Computed values

crystal & symmetry & case & functional & result & measured \\
\hline
monoclinic Na$_8$HfMo$_6$O$_{24}$ (sodium hafnium molybdenum oxide) & P2$_1$/c & - & r2SCAN meta-GGA & mass per unit volume 3.81 g/cm^3; E$_{compound}$ − E$_{competing}$ phases 19 meV per atom; cohesive energy per atom 5.32 eV per atom & - \\
wolframite-type magnesium molybdate & - & - & HSE06 hybrid DFT & cell volume per atom 10.8 Å3/atom & MgMoO4 (C2/m): volume 13.23 Å³/atom (293 K, diffraction) \\
trigonal KAg$_3$S$_2$ (potassium silver sulfide) & P$\bar{3}$m1 & - & r²SCAN, of the electrons alone & index of refraction 2.193; Δn 0.298 & - \\
cubic Ba$_2$ZrFeO$_6$ (barium zirconium iron oxide) & Fm$\bar{3}$m & external pressure of 6 GPa & r2SCAN meta-GGA & calculated VBM–CBM gap 0.00 eV & - \\
tetragonal ordered Sr$_{0.5}$Ca$_{0.5}$SiN$_2$ & I$\bar{4}$ & - & HSE06 hybrid DFT & calculated VBM–CBM gap 5.00 eV & - \\
orthorhombic ordered TaPtGa$_{0.5}$Al$_{0.5}$ & Cmcm & - & HSE06 hybrid DFT & mass per unit volume 15.13 g/cm^3; E$_{compound}$ − E$_{competing}$ phases 133 meV per atom & - \\
rock-salt CaSe & Fm-3m & -2% biaxial strain in the (001) plane & DFT (PBE) & directional harmonic mean hole mass ⟨1/m$_h$*⟩⁻¹ 0.380 m₀ & - \\
cubic strontium aluminum niobate & Fm$\bar{3}$m & - & r2SCAN meta-GGA & mass per unit volume 5.50 g/cm^3; E$_{compound}$ − E$_{competing}$ phases -47 meV per atom; cohesive energy per atom 6.35 eV per atom & - \\